AuCu3-type YTl3 [Pm-3m]
functional: r2SCAN meta-GGA
volume per atom: 26.5 Å³/atom
measured: volume = 25.71 Å³/atom (diffraction)

RuHgCu2Se4 [#11]
functional: r²SCAN+rVV10
remark: the magnetic order is undecided
maximum local magnetic moment: 0.18 Bohr magnetons
net magnetization: 0.00 T
spin polarization ratio at the Fermi energy (absolute value): 0.00 %
energy advantage of parallel spin alignment over the best alternative arrangement: -2 meV per magnetic atom

MoVS3Se [#1]
functional: r²SCAN+D3(BJ)
volume per atom: 18.0 Å³/atom

PtCoSi [#216]
functional: r2SCAN meta-GGA
C11: 315 GPa
C12: 94.6 GPa
C44: 66.7 GPa

(10-14)-oriented PaYC2 surface [#166]
functional: RPBE
N adsorption energy (RPBE): -0.83 eV

CrRb2Te3O12 [#166]
functional: r2SCAN meta-GGA
Te 5p electron count per atom (filled states): 1.3
DOS-weighted average of E − E_VBM over occupied Te 5p states: -6.66 eV
O 2p electron count per atom (filled states): 5.0
DOS-weighted average of E − E_VBM over occupied O 2p states: -3.36 eV

ordered SnSe0.5S0.5 [#26]
functional: r²SCAN+rVV10
E above hull: 5 meV/atom
cohesive energy of the solid: 3.67 eV/atom
mass per unit volume: 5.57 g cm⁻³
heat of formation with spin-orbit effects included: -0.485 eV/atom

ordered Ta0.5Nb0.5RhSn [#6]
functional: r2SCAN meta-GGA
mean Ta Bader volume: 16.1 Å3
mean Nb Bader volume: 15.7 Å3
mean Rh Bader volume: 21.4 Å3
mean Sn Bader volume: 21.1 Å3

Ni5Zr [#65]
functional: HSE06 hybrid DFT
average DOS within approximately ±0.2 eV of the Fermi level: 0.383 states/eV per atom

Au6AgCr [#123]
functional: r2SCAN meta-GGA
G: 25.7 GPa
Young's modulus (Y): 72.6 GPa
Poisson ratio: 0.41
mass per unit volume: 16.1 g cm⁻³
B: 139 GPa
universal anisotropy: 0.64

TiIr3Ga2 [P4/mmm]
functional: r2SCAN meta-GGA
CIE L*: 76
CIELAB red-green coordinate a*: 1
CIELAB b* (+ yellow, − blue): 3
CIE 1976 a,b chroma: 3

CuRu4Nb3 [#139]
functional: r2SCAN meta-GGA
volume per atom: 15.0 Å³/atom

InAuTi2 [#123]
functional: r2SCAN meta-GGA
average Bader charge of Ti: 1.11 e
average Bader charge of Au: -1.76 e
average Bader charge of In: -0.45 e

AuPd6Ni [#123]
functional: r2SCAN meta-GGA
Ni-projected spin moment magnitude from a calculation with spin-orbit coupling: 1.13 Bohr magnetons
total spin magnetic moment with spin-orbit coupling: 2.71 μB per formula unit

Nb2Sr [#11]
functional: r2SCAN meta-GGA
calculated energy band gap: 0.00 eV

BaSiO3 [P212121], electrons
functional: HSE06 with spin–orbit coupling
S at carrier concentration 1e+18 cm⁻³ and T = 600 K: -476 μV K⁻¹
S at carrier concentration 1e+19 cm⁻³ and T = 600 K: -281 μV K⁻¹
S at carrier concentration 1e+20 cm⁻³ and T = 600 K: -113 μV K⁻¹